DFT results

BLYP gives Ga3AgAs2S2 (P-4m2) (remark: without LO-TO splitting) an ω_max(Γ) of 296 cm-1. r²SCAN+rVV10 predicts that cinnabar (HgS) (P3221) has a sulfur electric field gradient (Vzz) of -12.8 ×10²¹ V/m², a S-site field-gradient asymmetry parameter of 0.48, a modulus of the sulfur nuclear quadrupole coupling e²Qq/h of 21.5 MHz and a maximum sulfur nuclear quadrupole resonance (NQR) frequency of 11.2 MHz. PBEsol+D3(BJ) predicts that C3H12GaN (R3m) (remark: doubtful: it includes the strain energy of another functional's geometry) has a formation energy per atom of -0.2 eV/atom. r²SCAN+rVV10 gives C16H13FO3S (P-1) an electron effective mass mn* (density of states) of 7.9 mₑ, an effective density of states at the conduction band edge at 300 K of 5.6e+20 per cm³, an energy difference between the first and second conduction bands of 0.06 eV, a valence-band hole effective mass of 16 mₑ, a hole density-of-states effective mass of 9.0 mₑ and a NV (300 K) of 6.8e+20 per cm³. r²SCAN+U gives Rb4VF6 (R-3c) a total magnetic moment per atom of 0.0 μ_B/atom. HSE06 hybrid DFT predicts that MgRuSc2 (P4/mmm) (at 1.5 GPa) (remark: without LO-TO splitting) has an ω_max(Γ) of 306 cm-1. In experiments on unstrained ZnO (P63mc), the volume is 11.90 Å³/atom (293 K, diffraction). MACE-MPA-0 (machine-learned potential) gives ZnO (-1.2% biaxial strain in the (10-10) plane) an average volume per atom of 12 Å^3/atom. r²SCAN+rVV10 gives AlGa2Ca8 (C2/m) (remark: the magnetic order is undecided) a maximum local magnetic moment of 0.10 μB, a saturation magnetic polarisation Js of 0.03 T and an absolute spin polarisation at the Fermi level of 53 %. r2SCAN meta-GGA gives InGaN2 (P3m1) (-2% uniaxial strain along [0001]) a wavenumber of the lowest-lying optical phonon at the Brillouin zone centre (negative if imaginary) of 108.3 cm-1. r2SCAN meta-GGA predicts that Ir2AcBa3O9 (P6_3/mmc) has a total magnetic moment per atom of 0.1 μ_B/atom. r2SCAN meta-GGA predicts that Ga3RhLa (Cmcm) has a mean Bader charge on lanthanum atoms of 1.54 e, a mean Bader charge on rhodium atoms of -1.03 e and a mean Bader charge on gallium atoms of -0.17 e. r²SCAN+rVV10 predicts that Bi5Au2Ba4 (P2/m) has a partial DOS of Ba 5d states at EF per eV and Ba atom of 0.26, a partial DOS of Au 5d states at EF per eV and Au atom of 0.058, a partial DOS of Bi 6s states at EF per eV and Bi atom of 0.025 and a partial DOS of Bi 6p states at EF per eV and Bi atom of 0.37. r²SCAN+U predicts that a random alloy of CaV0.5Sn0.5O3 (Pnma) has a mixing energy of 23.1 meV atom⁻¹, an interaction parameter Ω of 0.463 eV per shared site, a net spin magnetization of 0.00 μ_B/atom, a density of 4.94 g/cm³ and a relative volume deviation from Vegard's law of 0.5 %. r2SCAN meta-GGA gives Ca5Ta4O15 (P-3c1) a convex hull distance ΔE_hull of 3 meV atom⁻¹, an E_coh per atom of 6.87 eV/atom, a density of 6.49 g/cm³ and a heat of formation with spin-orbit effects included of -3.327 eV/atom. As measured, HfLi2F6 (P-31m) at ambient pressure has a = 4.975, c = 4.645 Å (293 K, diffraction). r2SCAN meta-GGA gives HfLi2F6 (P-31m) (at 6 GPa) a unit-cell edge length a of 4.806 Å, a c lattice constant of 4.539 Å, a density of 5.604 g/cm³, a ⟨dNN⟩ of 1.943 Å, a d_min(F–first shell) of 1.936 Å and a d_max from F to its first coordination shell of 1.997 Å. r2SCAN meta-GGA predicts that rossite CaV2O6·4H2O has a C24 of 2.9 GPa, a C25 of 3.8 GPa, a C26 of -5.8 GPa, a C34 of -12.9 GPa, a C35 of 4.0 GPa and a C36 of -5.3 GPa. Experiment gives unstrained CuLaO2 (delafossite, R-3m) a = 3.833, c = 17.092 Å. HSE06 hybrid DFT predicts that delafossite CuLaO2 (R-3m) (+1% uniaxial strain along [11-20]) has a unit-cell edge length a of 3.836 Å, a c lattice constant of 16.99 Å, a density of 5.359 g/cm³, a ⟨dNN⟩ of 1.965 Å, a d_min(La–first shell) of 2.438 Å and a d_max from La to its first coordination shell of 2.451 Å. r²SCAN with HSE06 band edges gives substitutional Al on the Ti site in TiZrPb2O6 (R3m) a number of unpaired electrons in the +1 charge state of 0.00, a number of unpaired electrons in the 0 charge state of 1 and a number of unpaired electrons in the -1 charge state of 0.00. r2SCAN meta-GGA gives SrPt3Ga4 (P4/mmm) a (ρλ)_max (worst transport axis) of 21.8 ×10⁻¹⁶ Ω m². HSE06 hybrid DFT predicts that ZnAgLi2 (P4/mmm) (at 6 GPa) has an average volume per atom of 14 Å^3/atom. r2SCAN meta-GGA predicts that Al3Cu2Ca (Cmcm) has a calcium electric field gradient (Vzz) of 1.33 ×10²¹ V/m², a Ca-site field-gradient asymmetry parameter of 0.59, a modulus of the calcium nuclear quadrupole coupling e²Qq/h of 1.31 MHz, a maximum calcium nuclear quadrupole resonance (NQR) frequency of 0.270 MHz, a copper electric field gradient (Vzz) of -2.21 ×10²¹ V/m² and a Cu-site field-gradient asymmetry parameter of 0.39. r²SCAN+rVV10 gives HgCa3Br8 (R-3m) an in-plane (ab) hole effective mass of 2.3 mₑ and a hole effective mass along the c axis of 1.5 mₑ. r²SCAN+rVV10 with HSE06 band edges predicts that the F-43m AlP(110)/F-43m TiPtSn(110) interface has a barrier height for holes going from the film to the substrate of -1.04 eV and a barrier height for electrons going from the substrate to the film of 0.02 eV. r²SCAN+rVV10 predicts that K2As2P (Fmmm) has a modulus of rigidity of 10.2 GPa, an elastic modulus (E) of 25.8 GPa, a negative ratio of transverse to axial strain of 0.27, a density of 2.88 g/cm³, a bulk modulus (K) of 17.9 GPa and a Ranganathan–Ostoja-Starzewski anisotropy index of 0.74.